First-principles data

We ran r2SCAN+rVV10 on the (102) surface of In4As3Te in I-42m and found that its E_vac − EF is 4.07 eV.
We ran DFT (r2SCAN) on the (10-11) surface of Fe3CoSi4 in R3 (ending in Fe over Si and CoSi) and found that its E_vac − EF is 4.36 eV.
We ran DFT (r2SCAN) on a rocksalt niobium monocarbide(100) slab in Fm-3m, no. 225 (terminated by NbC over NbC) and found that its E_vac − EF is 3.65 eV. Experimentally, NbC (Fm-3m) has a work function of 4.02 eV (298 K).
We ran DFT (r2SCAN) on a Ta3SiN2(10-14) slab in P63/mmc, no. 194 and found that its E_vac − EF is 4.31 eV.
When a wurtzite-derived orthorhombic zinc tin nitride(110) slab in Pna21, no. 33 is calculated with r2SCAN+rVV10, the E_vac − EF is 5.13 eV. Experimentally, ZnSnN2 (Pna21) has a work function of 4.04 eV (film, (001) face, UPS).
When the (100) surface of Sr2RuO5 in Pnma (ending in 2 O over Sr (out of SrRu), O, Ru (out of SrRu) and SrO) is calculated with DFT (r2SCAN), the E_vac − EF is 4.53 eV.
When an AgPdSc2(110) slab in P4/mmm, no. 123 (7.0 Å film) is calculated with r2SCAN+D3(BJ)-ATM, the E_vac − EF is 3.49 eV.
We ran DFT (r2SCAN) on a SnNiSc(11-21) slab in P-62m, no. 189 (terminated by 2 Ni over 2 Sc) and found that its E_vac − EF is 3.77 eV.
We ran r2SCAN+rVV10 on a Ta5As4(120) slab in I4/m, no. 87 and found that its E_vac − EF is 3.95 eV.
When a NiZr3O(021) slab in Cmcm, no. 63 (terminated by a half-occupied layer of Zr over Ni) is calculated with DFT (r2SCAN), the E_vac − EF is 3.85 eV.
When an AgPdCaGe2(112) slab in I-4m2, no. 119 (terminated by Ge over CaPdAg) is calculated with DFT (r2SCAN), the E_vac − EF is 4.25 eV.
We ran DFT (r2SCAN) on the (010) surface of Ca2Pd2Sn in C2/c and found that its E_vac − EF is 3.47 eV.
When an In3Rh4Ti(101) slab in I4/mmm, no. 139 (terminated by a half-occupied layer of In over Rh) is calculated with DFT (r2SCAN), the E_vac − EF is 4.36 eV.
We ran DFT (r2SCAN) on a Ga3CuYb(010) slab in C2/m, no. 12 (terminated by Ga3CuYb over Ga3CuYb) and found that its E_vac − EF is 4.10 eV.
We ran DFT (r2SCAN) on a hafnium mononitride(10-10) slab in P63/mmc, no. 194 (8.1 Å film) and found that its E_vac − EF is 3.94 eV. Experimentally, HfN (Fm-3m) has a work function of 3.7 eV.
When the (001) surface of BaCaAg in P21/c (ending in Ca over Ba) is calculated with DFT (r2SCAN), the E_vac − EF is 2.53 eV.
We ran DFT (r2SCAN) on the (11-22) surface of Ta5Ga3C in P63/mcm and found that its E_vac − EF is 4.39 eV.
When a CuWTi(100) slab in P4/nmm, no. 129 (terminated by a half-occupied layer of CuWTi over CuWTi) is calculated with DFT (r2SCAN), the E_vac − EF is 3.87 eV.
We ran DFT (r2SCAN) on a ZnAgPtPd(100) slab in P4mm, no. 99 (terminated by PdPt over AgZn) and found that its E_vac − EF is 4.52 eV.
When the (110) surface of Ti5GaSb2 in I4/mcm is calculated with DFT (r2SCAN), the E_vac − EF is 4.12 eV.
We ran DFT-PBEsol on a Ni2CoSe4(010) slab in C2/m, no. 12 (9.0 Å film) and found that its E_vac − EF is 4.97 eV.
We ran DFT (r2SCAN) on a V2TiC2(001) slab in Immm, no. 71 (terminated by a half-occupied layer of Ti over C) and found that its E_vac − EF is 2.64 eV.
We ran DFT (r2SCAN) on a GaWTi2(331) slab in Fm-3m, no. 225 and found that its E_vac − EF is 4.26 eV.
We ran r2SCAN+rVV10 on a NiLa2Sb(001) slab in Pnma, no. 62 (terminated by La over Sb) and found that its E_vac − EF is 2.87 eV.
We ran DFT (r2SCAN) on a Mo5Ge3(101) slab in I4/mcm, no. 140 and found that its E_vac − EF is 4.41 eV.
When the (10-10) surface of Ir2Ge3 in P63/mmc is calculated with DFT (r2SCAN), the E_vac − EF is 4.74 eV.
When an AgZr2(001) slab in I4/mmm, no. 139 (terminated by Zr over Zr) is calculated with DFT (r2SCAN), the E_vac − EF is 3.75 eV.
We ran DFT-PBEsol on a NiZrSi2(001) slab in Cmcm, no. 63 (9.6 Å film) and found that its E_vac − EF is 4.53 eV.
We ran DFT (r2SCAN) on the (0001) surface of hcp Ag in P63/mmc (ending in Ag over Ag) and found that its E_vac − EF is 4.37 eV. When Ag (Fm-3m) is measured, the work function is 4.5 eV (approximate value).
When a Ti4SiBi2(101) slab in I4/mcm, no. 140 (8.9 Å film) is calculated with HSEsol, the E_vac − EF is 3.82 eV.
We ran DFT (r2SCAN) on a PdRhIr(10-11) slab in P-3m1, no. 164 (9.2 Å film) and found that its E_vac − EF is 5.15 eV.
We ran DFT (r2SCAN) on an Ir3CaB2(11-21) slab in P6/mmm, no. 191 and found that its E_vac − EF is 4.18 eV.